Calculated properties

Calculations on barium hexafluorostannate [No. 166] (uniaxial strain ∥ [11-20]: -2%) with DFT (PBEsol) yield an ε(0) of 10.

Calculations on HoIr2 [Fd-3m] with r2SCAN meta-GGA yield a total e–ph coupling constant of 0.36, a proportion of the total e-ph coupling strength λ carried by the three lowest-lying branches of 19 %, a Tc (superconducting, no 4f moments) of 0.00 K, an anisotropic superconducting Tc neglecting 4f magnetic moments of 0.12 K, a phonon-enhanced Sommerfeld coefficient of 5.0 mJ/(K² mol of formula units) and a spin-summed Fermi-level DOS of 0.52 per eV per atom.

With r2SCAN+rVV10, we obtain for monoclinic La2SiO5(010) covered by cubic LaSe(100) (remark: this method failed a lab check: work of separation) a work of separation W_sep of 0.929 J/m².

Calculations on F_S in AuBaFS [No. 67] (at the chemical potential limit most favorable to the defect) with r2SCAN with HSE06 band edges yield a defect formation energy with EF halfway between the VBM and CBM of 1.67 eV.

Calculations on La on Hf's site next to Sc on Hf's site in HfO2 [Pca21] with HSE06 hybrid DFT (remark: the host may rearrange around La_Hf–Sc_Hf(0)) yield a pairing energy (neutral defects, energy released on pairing) of 1.07 eV.

With HSE06 + spin-orbit coupling, we obtain for CB electrons in Ba3STe2 [No. 164] a Seebeck coefficient α for a doping density of 1e+18/cm³ at 600 K of -581 uV/K, a Seebeck coefficient α for a doping density of 1e+19/cm³ at 600 K of -384 uV/K, a Seebeck coefficient α for a doping density of 1e+20/cm³ at 600 K of -195 uV/K and a Seebeck coefficient α for a doping density of 1e+21/cm³ at 600 K of -56 uV/K.

Calculations on a-Se61Ge39 with r2SCAN+rVV10 (remark: a learned potential made the glass; its conductivities tend to be high) yield a κ_min (Cahill-Pohl, 300 K) of 0.30 W/(m K), a high-temperature limit of the Cahill-Pohl minimum thermal conductivity of 0.31 W/(m K), a vL of 2.48 km/s and a S-wave velocity of 1.35 km/s.

With evGW@r2SCAN, we obtain for AlSe3TeTlZn [No. 1] a calculated smallest valence-to-conduction band gap at the same k-point of 1.531 eV.

Calculations on the (001) surface of As4In2SnZn [No. 121] (terminated by a half-occupied layer of In, with 2 As beneath, from the bulk band edges) with HSE06 hybrid DFT yield an E_vac − E_VBM of 4.7 eV.

With r2SCAN meta-GGA, we obtain for RhTaTiW [No. 99] a bulk modulus B of 227 GPa.

Calculations on the (11-21) surface of Ba3O [No. 193] with r2SCAN+rVV10 yield a surface energy of 0.3 J/m².

With r2SCAN+U, we obtain for Mg3Nb2O8 [C2/c] an ε(0) of 15.

With DFT (PBEsol), we obtain for YZr2N3 [I4/mmm] (remark: without LO-TO splitting) a highest optical phonon frequency at Γ of 511 cm^-1.

Calculations on triclinic Bi4O7(010) covered by rhombohedral GaGeTe(0001) with r2SCAN+rVV10 yield a work of separation W_sep of 0.209 J/m², a minimum interfacial distance of 3.74 Å and an interface dipole potential of 0.0134 eV.

Calculations on Cl10Fr4Pb3 [No. 139] with r2SCAN+rVV10 yield a mean Fr Bader volume of 46.2 Å3, a mean Pb Bader volume of 22.7 Å3 and a mean Cl Bader volume of 35.8 Å3.

Calculations on Cs4Tl2Ti2O7 [P21/c] with r2SCAN meta-GGA yield a magnetic moment per atom of 0.0 μB per atom.

With HSE06 hybrid DFT, we obtain for Ce4Ga2O4S5 [No. 1] a calculated energy band gap of 0.2 eV.

With r2SCAN meta-GGA, we obtain for CuPZr [No. 187] a ΔEf of -1.0 eV per atom.

Calculations on In5Mg3Ni4 [No. 215] with OFR2 yield a density of states within about 0.4 eV of the Fermi energy of 0.524 states/eV per atom.

With HSE06 with r2SCAN's spin-orbit shift, we obtain for LaOBr on ZrSe2 a calculated energy gap of ZrSe2 of 1.08 eV and a calculated energy gap of LaOBr of 5.54 eV.

Experimentally, C6F4I2 (P21/c) has a = 6.219, b = 11.617, c = 5.788 Å (180 K, X-ray diffraction, on the paper's own axes). Calculations on C6F4I2 [No. 14] (pressurized to 1 GPa) with HSE06+D3 yield a lattice parameter a of 7.895 Å, a b of 5.920 Å, a c-axis lattice parameter of 8.857 Å, a volumetric mass density of 3.275 g/cm^3, an average distance from each atom to its closest neighbor of 1.464 Å and a minimum first-shell coordination distance d_min of C of 1.336 Å.

Calculations on GdLu7O12 [No. 24] with r2SCAN meta-GGA yield a K/G of 2.22, a longitudinal sound velocity of 5.26 km/s, a vt of 2.79 km/s, a mean sound velocity vm of 3.12 km/s, a ΘD of 384 K and a glass limit of κ_lat of 1.0 W/(m K).

Calculations on CdGeO4Pb [No. 26] with SCAN+rVV10 yield a ΔEf of -1.1 eV per atom.

With r2SCAN+U, we obtain for MnNbO6V [No. 8] (300 K) a median mean free path Λ of thermal energy carriers of 4.3 nm, a median velocity of the phonons responsible for heat conduction of 3.1 km/s and a median relaxation time of heat-carrying phonons of 1.6 ps.